DFT results

* half-Heusler BiPdLa: r2SCAN+rVV10 lanthanum phonon band centre 115 1/cm, palladium phonon band centre 89 1/cm, bismuth phonon band centre 87 1/cm
* CoW<sub>2</sub> in I4/mcm: r²SCAN theoretical band gap with SOC 0.00 eV
* CdLa<sub>2</sub>Si in Pmmm: r2SCAN+SOC formation enthalpy -0.51 eV/atom
* Mg2AuZn3 in R-3m: r²SCAN C11 155 GPa, C12 47.8 GPa, C13 55.2 GPa, C33 182 GPa, C44 51.3 GPa, C14 15.0 GPa
* wurtzite BeSe in P6<sub>3</sub>mc: rev-vdW-DF2 volume 17.2 Å3/atom
* NpMgCa<sub>2</sub>N<sub>4</sub> in I4/mmm, T/K = 300: r²SCAN phonon frequency below which 50% of the heat is carried for a grain size of 100 nm 96 1/cm, phonon frequency below which 90% of the heat is carried for a grain size of 100 nm 364 1/cm
* YLa<sub>3</sub>Ba<sub>3</sub>Se<sub>8</sub> in R-3m: r2SCAN+rVV10 real part ε<sub>1</sub> of the complex permittivity for 633 nm light 3.3, optical dielectric constant (imaginary part, 633 nm) 1.1
* IrRuBaGe<sub>2</sub> in I-4m2: r²SCAN transition temperature T<sub>c</sub> calculated with μ* set to 0.10 0.00 K, transition temperature T<sub>c</sub> calculated with μ* set to 0.16 0.00 K
* Pb<sub>2</sub>TlCsBr<sub>6</sub> in R3: r2SCAN+rVV10 m<sub>e</sub>* 0.87 m_e
* alpha-V<sub>2</sub>O<sub>5</sub>, Mo dopant on a vanadium site: HSE (remark: further charges may be stable) transition level ε(0/+) measured from the VBM 2.44 eV, transition level ε(0/+) measured down from the CBM 0.93 eV
* V<sub>2</sub>TiSrO<sub>8</sub> in C2/m: HSE volume 14.6 Å3/atom
* AcAg<sub>2</sub>NaF<sub>8</sub> in I422: HSE theoretical bandgap energy 3.12 eV
* Sn<sub>2</sub>CuAs<sub>3</sub> in Cc: r2SCAN+rVV10 (remark: without LO-TO splitting) highest optical phonon frequency at Γ 241 1/cm
* amorphous B52Si48 oxide: r2SCAN+rVV10 (remark: a learned potential made the glass) high-frequency relative permittivity (ε<sub>∞</sub>) 2.19, static relative permittivity 3.66
* Ta<sub>4</sub>BaO<sub>11</sub> in R32: HSE theoretical direct gap E<sub>g</sub>^dir 4.99 eV, theoretical band gap with SOC 4.69 eV, theoretical direct gap E<sub>g</sub>,dir with spin-orbit coupling included 4.91 eV
* Ba2MgAg4In3 in P-4m2: r²SCAN unscreened Drude ħω_p 4.03 eV, minimum unscreened plasma energy over polarizations 3.71 eV, energy of the lowest plasmon mode 8.82 eV, plasmonic quality factor −ε<sub>1</sub>/ε<sub>2</sub> at 633 nm 0.72, percentage of solar radiation absorbed by an opaque slab 33 %, visible light transmittance of a 10 nm film 34 %
* AuSn4SeS2 in P2/m: r²SCAN mean Bader effective charge Q<sub>B</sub> of Au -0.87 e, mean Bader effective charge Q<sub>B</sub> of Sn 0.94 e, mean Bader effective charge Q<sub>B</sub> of Se -0.91 e, mean Bader effective charge Q<sub>B</sub> of S -0.99 e
* MnRbPS<sub>4</sub> in I4/mcm: r2SCAN+rVV10 m<sub>e</sub>* 1.40 m_e
* Zn2STe in P-4m2, +0.8% uniaxial strain along [001]: LDA theoretical E<sub>g</sub> (direct) 0.858 eV
* WV<sub>2</sub>O<sub>6</sub> in P321: r2SCAN+U highest magnetic moment on any atom 1.56 μ_B, magnetisation μ<sub>0M</sub> 0.49 T, min(E<sub>non</sub>-FM) − E<sub>FM</sub> 13 meV per magnetic atom [experimental value: WV2O6 (P42/mnm): ordered moment 0.9 μB (for V, neutron powder diffraction)]
* W2SeTe3 in P-6m2: LDA theoretical max. energy gap near E<sub>F</sub> 0.349 eV, theoretical gap between the highest occupied and lowest unoccupied levels 0.349 eV
* Ba6AgTe2I3 in C2/m: r2SCAN+rVV10 magnitude of the Ag spin magnetic moment with spin-orbit coupling 0.21 μ_B
* ReTi on amorphous ZrO2: r2SCAN with HSE06 band edges (remark: a learned potential made the glass; doubtful) p-type Schottky barrier 4.07 eV
* Mg<sub>1.857</sub>Pd<sub>0.143</sub>Si in Fm-3m, random substitutional alloy: r²SCAN mean Mg–Si NN distance 2.73 Å, mean Pd–Si NN distance 2.60 Å
* C16H18CuO10 in P-1: r2SCAN+rVV10 C11 22.1 GPa, C12 13.1 GPa, C13 10.2 GPa, C22 36.8 GPa, C23 28.8 GPa, C33 43.5 GPa
* Ti<sub>7</sub>LaO<sub>12</sub> in P1: r2SCAN+U magnetization M 0.35 μ_B/atom
* InZnSr<sub>3</sub> in Cmcm, (001)-oriented surface, thickness t = 5.6 Å: PET-OMat-S (machine-learned potential) specific surface energy 0.40 J/m²
* L10 IrTi, strained +5.4% in shear between [001] and [100]: PBEsol+DMFT largest paramagnetic-state d-shell local moment at long times 0.150 μ_B, maximum short-time (τ = 0) d-shell moment 1.572 μ_B, mass enhancement m*/m 1.127
* Zr3TiO8 in I-42m, Bi on Ti's site: the study of a defect (r2SCAN, along one configuration coordinate) FWHM of the defect emission band at room temperature 0.71 eV, defect electron-phonon coupling strength (Huang-Rhys S) 12.9
* YMg2Pt2 in I4/mmm: r²SCAN C11 117 GPa, C12 85.0 GPa, C13 82.1 GPa, C33 173 GPa, C44 14.5 GPa, C66 40.1 GPa
* Hf<sub>2</sub>RaN<sub>3</sub> in P-3m1, NSP calculation: r²SCAN volume 14.8 Å3/atom
* In<sub>2</sub>ZnS<sub>2</sub>Se<sub>2</sub> in P1, at a pressure of 4 GPa: HSE lattice parameter a 5.448 Å, lattice constant b 5.498 Å, c-axis length 6.751 Å, mass per unit volume 5.160 g cm⁻³, mean nearest-neighbour distance 2.393 Å, shortest Se–neighbor distance in the first coordination shell 2.437 Å